Calculations on ZrV2Mn (Immm) with PBEsol+DMFT yield a Sommerfeld coefficient γ of 14.064 mJ/(mol K²). Calculations on MoVTa₂ (P4/mmm) with r²SCAN yield an energy above the hull (EAH) of 63 meV atom⁻¹, an atomisation energy per atom of 6.66 eV atom⁻¹, an electronic density of states at the Fermi level N(EF) of 0.98 per eV per atom, a γ_band of 9.24 mJ/(mol K²), a calculated density of 12.84 g/cm3 and a ΔHf (incl. SOC) of -0.117 eV atom⁻¹. Calculations on Pd₂Ca₂Ba (C2/m) with r²SCAN yield an energy above the hull (EAH) of 77 meV atom⁻¹, an atomisation energy per atom of 3.39 eV atom⁻¹, an electronic density of states at the Fermi level N(EF) of 0.49 per eV per atom, a γ_band of 5.70 mJ/(mol K²) and a calculated density of 4.61 g/cm3. With r²SCAN, we obtain for ordered Hf₀.₅Zr₁.₅Co (Fmm2) an energy above the hull (EAH) of 68 meV atom⁻¹, an atomisation energy per atom of 5.66 eV atom⁻¹, an electronic density of states at the Fermi level N(EF) of 0.79 per eV per atom, a γ_band of 5.55 mJ/(mol K²), a calculated density of 8.55 g/cm3 and a ΔHf (incl. SOC) of -0.180 eV atom⁻¹. With r2SCAN+rVV10, we obtain for SnCdCu₂Te₄ (I4̄2m) a phonon entropy Sph(50 K) of 64.8 J/(mol K), a phonon entropy Sph(100 K) of 152.8 J/(mol K), a phonon entropy Sph(200 K) of 272.8 J/(mol K), a phonon entropy Sph(298 K) of 348.8 J/(mol K), a phonon entropy Sph(600 K) of 486.4 J/(mol K) and a phonon entropy Sph(1000 K) of 588.0 J/(mol K). Calculations on niobium subcarbide (Nb₂C) (P3̄m1) (+0.8% biaxial strain parallel to (101̄0)) with PBEsol+DMFT yield a Sommerfeld coefficient γ of 2.679 mJ/(mol K²). In experiments on unstrained Nb2C (orthorhombic), the Sommerfeld coefficient is 0.84 mJ/(mol K²) (low-temperature specific heat). With r2SCAN+U, we obtain for potassium manganese trifluoride (KMnF₃) (I4/mcm) a phonon entropy Sph(50 K) of 16.0 J/(mol K), a phonon entropy Sph(100 K) of 52.0 J/(mol K), a phonon entropy Sph(200 K) of 112.5 J/(mol K), a phonon entropy Sph(298 K) of 155.5 J/(mol K), a phonon entropy Sph(600 K) of 238.0 J/(mol K) and a phonon entropy Sph(1000 K) of 300.5 J/(mol K). Experiment gives KMnF3 (cubic, Pm-3m) a standard entropy of 38.02 cal/(mol K) (298.15 K, S-S0, from heat capacity measured at 80-300 K). With r²SCAN, we obtain for Heusler InPd₂Sc a phonon entropy Sph(50 K) of 24.8 J/(mol K), a phonon entropy Sph(100 K) of 66.0 J/(mol K), a phonon entropy Sph(200 K) of 124.8 J/(mol K), a phonon entropy Sph(298 K) of 162.4 J/(mol K), a phonon entropy Sph(600 K) of 230.8 J/(mol K) and a phonon entropy Sph(1000 K) of 281.6 J/(mol K). With r2SCAN+rVV10, we obtain for ScY₃La₄Te₈ (R3̄m) an energy above the hull (EAH) of 25 meV atom⁻¹, an atomisation energy per atom of 5.05 eV atom⁻¹, an electronic density of states at the Fermi level N(EF) of 0.63 per eV per atom, a γ_band of 23.7 mJ/(mol K²), a calculated density of 6.37 g/cm3 and a ΔHf (incl. SOC) of -1.650 eV atom⁻¹. With r²SCAN, we obtain for MgZrPtAu (F-43m) an energy above the hull (EAH) of 84 meV atom⁻¹, an atomisation energy per atom of 4.95 eV atom⁻¹, an electronic density of states at the Fermi level N(EF) of 0.52 per eV per atom, a γ_band of 4.92 mJ/(mol K²), a calculated density of 11.7 g/cm3 and a ΔHf (incl. SOC) of -0.824 eV atom⁻¹. With r²SCAN, we obtain for Pd₆Sc₅Y (Cmmm) an energy above the hull (EAH) of 18 meV atom⁻¹, an atomisation energy per atom of 4.96 eV atom⁻¹, an electronic density of states at the Fermi level N(EF) of 0.61 per eV per atom, a γ_band of 17.2 mJ/(mol K²) and a calculated density of 7.13 g/cm3. Calculations on La3Mg2Pd6 (Im-3m) with r²SCAN yield an energy above the hull (EAH) of 50 meV atom⁻¹, an atomisation energy per atom of 4.38 eV atom⁻¹, an electronic density of states at the Fermi level N(EF) of 0.48 per eV per atom, a γ_band of 12.4 mJ/(mol K²) and a calculated density of 7.77 g/cm3. Calculations on Sn₅Sr₄Ge₂ (P2/m) with r²SCAN yield an energy above the hull (EAH) of 54 meV atom⁻¹, an atomisation energy per atom of 3.42 eV atom⁻¹, an electronic density of states at the Fermi level N(EF) of 0.43 per eV per atom, a γ_band of 11.2 mJ/(mol K²), a calculated density of 5.40 g/cm3 and a ΔHf (incl. SOC) of -0.578 eV atom⁻¹. Calculations on AlFe₃Sc₂ (R3̄m) with r²SCAN yield an energy above the hull (EAH) of 14 meV atom⁻¹, an atomisation energy per atom of 4.53 eV atom⁻¹, an electronic density of states at the Fermi level N(EF) of 0.61 per eV per atom, a γ_band of 8.64 mJ/(mol K²) and a calculated density of 5.14 g/cm3. With PET-OMat, harmonic, on a structure that the potential relaxed and DFT didn't, we obtain for Hf₂GeN₄ (Pnma) an upper edge divided by lower edge of the lowest-frequency gap in the phonon spectrum computed with a machine-learning force field (1 without a gap) of 1.13, a MLIP zero-point energy E_ZPE of 70.8 meV atom⁻¹ and a harmonic lattice entropy at 298 K from ML force field phonons of 128.8 J/(mol K). With r2SCAN, harmonic, at constant volume, we obtain for FeSi-type RuSi (P213) an isochoric heat capacity at 298 K from r2SCAN harmonic lattice dynamics of 42.8 J/(mol K). With r2SCAN+rVV10, we obtain for La₆NTe₅ (C2/m) an energy above the hull (EAH) of 93 meV atom⁻¹, an atomisation energy per atom of 5.28 eV atom⁻¹, an electronic density of states at the Fermi level N(EF) of 0.65 per eV per atom, a γ_band of 18.5 mJ/(mol K²), a calculated density of 6.65 g/cm3 and a ΔHf (incl. SOC) of -1.715 eV atom⁻¹. With r²SCAN, we obtain for Y6Zn5Sn (Immm) an energy above the hull (EAH) of 45 meV atom⁻¹, an atomisation energy per atom of 3.40 eV atom⁻¹, an electronic density of states at the Fermi level N(EF) of 0.78 per eV per atom, a γ_band of 22.2 mJ/(mol K²), a calculated density of 5.81 g/cm3 and a ΔHf (incl. SOC) of -0.459 eV atom⁻¹. Calculations on Mo₂CAs (Pmm2) with PBEsol+DMFT yield a Sommerfeld coefficient γ of 5.164 mJ/(mol K²). With r²SCAN, we obtain for monostrontium ruthenate (SrRuO₃) (R3̄c) an energy above the hull (EAH) of 0.0 meV atom⁻¹, an atomisation energy per atom of 5.37 eV atom⁻¹, an electronic density of states at the Fermi level N(EF) of 0.23 per eV per atom, a γ_band of 2.65 mJ/(mol K²) and a calculated density of 6.48 g/cm3. Measurements on SrRuO3 (Pnma) find a Sommerfeld coefficient of 30 mJ/(mol K²) (from 1 to 7 K, by relaxation calorimetry, on a polycrystal). Measurements on SrRuO3 (orthorhombic, Pnma) find a density of 6.484 g/cm³. Calculations on A15 AuV₃ with r²SCAN yield a mean coefficient of linear thermal expansion at T = 300 K of 7.733 ppm/K, an average Grüneisen parameter at 300 K of 1.704, a CP(T = 300 K) of 98.36 J/(mol K) and a S(298.15 K) of 126.60 J/(mol K). With r2SCAN+rVV10, we obtain for GaBiSr₂Se₅ (Cmc2₁) a constant-volume heat capacity at 50 K of 99.0 J/(mol K), a constant-volume heat capacity at 100 K of 171.0 J/(mol K), a constant-volume heat capacity at 200 K of 207.9 J/(mol K), a constant-volume heat capacity at 298 K of 216.9 J/(mol K), a constant-volume heat capacity at 600 K of 222.3 J/(mol K) and a constant-volume heat capacity at 1000 K of 224.1 J/(mol K). With r²SCAN, we obtain for Ag5SnSe6 (C2/m) an energy above the hull (EAH) of 24 meV atom⁻¹, an atomisation energy per atom of 2.91 eV atom⁻¹, an electronic density of states at the Fermi level N(EF) of 0.44 per eV per atom, a γ_band of 12.4 mJ/(mol K²), a calculated density of 7.20 g/cm3 and a ΔHf (incl. SOC) of -0.181 eV atom⁻¹. Calculations on Ti6Bi2N (P-3m1) with PBEsol+DMFT yield a Sommerfeld coefficient γ of 36.270 mJ/(mol K²). With PBEsol, we obtain for Pd₂SrAs₂ (Fmmm) a mean coefficient of linear thermal expansion at T = 300 K of 16.41 ppm/K, an average Grüneisen parameter at 300 K of 2.172, a CP(T = 300 K) of 125.85 J/(mol K) and a S(298.15 K) of 206.85 J/(mol K). As measured, Pd2SrAs2 (I4/mmm) has a heat capacity of 124 J/(mol K) (300 K, relaxation calorimetry). Calculations on ZnCoZrSc (P4mm) (applied [001]–[100] shear of +4.5%) with PBEsol+DMFT yield a Sommerfeld coefficient γ of 14.268 mJ/(mol K²). With r²SCAN, we obtain for CaGdNi2P2 (P63/mmc) an energy above the hull (EAH) of 0.0 meV atom⁻¹, an atomisation energy per atom of 4.86 eV atom⁻¹, an electronic density of states at the Fermi level N(EF) of 0.34 per eV per atom, a γ_band of 4.86 mJ/(mol K²) and a calculated density of 5.96 g/cm3. With r²SCAN, we obtain for PbGeSbO₆ (P3̄1c) an energy above the hull (EAH) of 54 meV atom⁻¹, an atomisation energy per atom of 4.41 eV atom⁻¹, an electronic density of states at the Fermi level N(EF) of 0.24 per eV per atom, a γ_band of 5.04 mJ/(mol K²), a calculated density of 7.26 g/cm3 and a ΔHf (incl. SOC) of -1.453 eV atom⁻¹. Calculations on Pd₂Ca₂Sr (C2/c) with r²SCAN yield an energy above the hull (EAH) of 77 meV atom⁻¹, an atomisation energy per atom of 3.35 eV atom⁻¹, an electronic density of states at the Fermi level N(EF) of 0.50 per eV per atom, a γ_band of 5.85 mJ/(mol K²) and a calculated density of 4.35 g/cm3. With r2SCAN+rVV10, we obtain for BeHg₃Te₄ (P4̄3m) a volume V at T = 300 K of 31.43 A^3/atom, a ρ(300 K) of 7.40 g/cm3, a static-lattice bulk modulus of 47 GPa, a bulk modulus K at T = 0 K of 46 GPa, a bulk modulus K at T = 300 K of 46 GPa and a constant-pressure heat capacity at 300 K of 191.2 J/(mol K). With r2SCAN+rVV10, we obtain for Ca2P2Se6 (R-3) a constant-volume heat capacity at 50 K of 80 J/(mol K), a constant-volume heat capacity at 100 K of 151 J/(mol K), a constant-volume heat capacity at 200 K of 207 J/(mol K), a constant-volume heat capacity at 298 K of 227 J/(mol K), a constant-volume heat capacity at 600 K of 243 J/(mol K) and a constant-volume heat capacity at 1000 K of 247 J/(mol K). Calculations on Mn₂₃Tm₆ (Fm3̄m) with r²SCAN yield an energy above the hull (EAH) of 0.0 meV atom⁻¹, an electronic density of states at the Fermi level N(EF) of 0.44 per eV per atom, a γ_band of 30.2 mJ/(mol K²), a calculated density of 7.56 g/cm3 and a total magnetic moment without the 4f contribution of 34.78 μB per formula unit.